Simulation summary

r2SCANh run on monoclinic LaBS3 (P2_1) finished: calculated direct band gap = 3.22 eV, theoretical density = 3.84 g cm⁻³; vs measured: LaBS3 (Pna21): band gap = 2.9 eV (powder, diffuse reflectance)
HSE06 run on tetragonal Rb2PoBr6 (P4_2/m) finished: calculated direct band gap = 3.91 eV
HSE06 run on rhombohedral Ag2ScInS4 (R-3m) finished: calculated direct band gap = 1.65 eV
HSE06 run on Zn2MoO4F2 (C2) finished: calculated direct band gap = 4.28 eV
HSE06 run on rhombohedral K3Mg2PCl4 (R-3m) finished: calculated direct band gap = 3.48 eV
HSE06+D3 run on rhombohedral BiInTeSe2 (R3m) finished: calculated direct band gap = 0.96 eV, theoretical density = 7.51 g cm⁻³, energy relative to the most stable decomposition products = 8 meV per atom
r2SCAN+U+rVV10 run on triclinic NaCrPO4 (P-1) finished: calculated direct band gap = 2.82 eV
HSE06 run on TmInO3 (R32) (remark: 4f levels left out) finished: calculated direct band gap = 4.39 eV
r²SCAN run on hexagonal ZnCN2 (P6_3/mmc) finished: calculated direct band gap = 2.32 eV
r²SCAN run on cubic TiSnF6 (Fm-3m) finished: calculated direct band gap = 2.79 eV
HSE06 run on chalcopyrite MgSiAs2 (I-42d) finished: calculated direct band gap = 1.78 eV; vs measured: band gap = 1.83 eV
r2SCAN+rVV10 run on orthorhombic MnO2 (Pmmn) finished: calculated direct band gap = 1.16 eV; vs measured: MnO2 (β, P42/mnm): band gap = 0.26 eV
HSE06 run on wurtz-stannite Cu2ZnSiS4 finished: calculated direct band gap = 2.72 eV; vs measured: smallest direct gap = 3.39 eV (wurtz-stannite, single crystal, E perpendicular to c, extrapolated to 0 K, piezoreflectance)
HSE06 run on scheelite-type YCrO4 finished: calculated direct band gap = 1.91 eV
r2SCAN+D4 run on orthorhombic SbCl2F (Ama2) finished: calculated direct band gap = 4.79 eV
HSE06 run on LiMgAs (F-43m) finished: calculated direct band gap = 2.55 eV
HSE06 run on trigonal Rb2GeF6 (P-3m1) finished: calculated direct band gap = 8.83 eV
r2SCAN+rVV10 run on rhombohedral Tl(IO3)3 (R-3) finished: calculated direct band gap = 2.73 eV
HSE06+D3 run on rhombohedral CaThN2 (R-3m) finished: calculated direct band gap = 2.15 eV, theoretical density = 7.72 g cm⁻³
HSE06 run on orthorhombic Tl2Ba2O5 (Pnma) finished: calculated direct band gap = 1.25 eV, calculated SOC-corrected band gap = 1.25 eV
r2SCAN+U run on monoclinic Fe2OF4 (C2/m) finished: calculated direct band gap = 3.14 eV
GGA-PBE run on zircon-type ThSiO4 finished: calculated direct band gap = 4.97 eV
r²SCAN run on rhombohedral YbSiF6 (R-3m) finished: calculated direct band gap = 1.38 eV
HSE06 run on orthorhombic CsCaBi (Pnma) finished: calculated direct band gap = 1.62 eV
HSE06 run on monoclinic Rb3LuBr6 (P2_1/c) finished: calculated direct band gap = 5.83 eV
r2SCAN+U run on monoclinic Li2CoO3 (C2/c) finished: calculated direct band gap = 1.61 eV
r2SCAN+rVV10 run on monoclinic BiIn3Te6 (Pm) finished: calculated direct band gap = 0.85 eV
HSE06 run on monoclinic Ba3Au2O6 (C2/m) finished: calculated direct band gap = 3.35 eV
r²SCAN run on trigonal CsAsTeO6 (P312) finished: calculated direct band gap = 3.95 eV
HSE06 run on rhombohedral CdSiF6 (R-3) finished: calculated direct band gap = 7.46 eV
r2SCAN+rVV10 run on monoclinic Na2MgSnSe4 (P2/m) finished: calculated direct band gap = 0.50 eV
HSE06 run on orthorhombic Ca2SbO3(OH)3 (Pmn2_1) finished: calculated direct band gap = 5.47 eV, calculated SOC-corrected band gap = 5.43 eV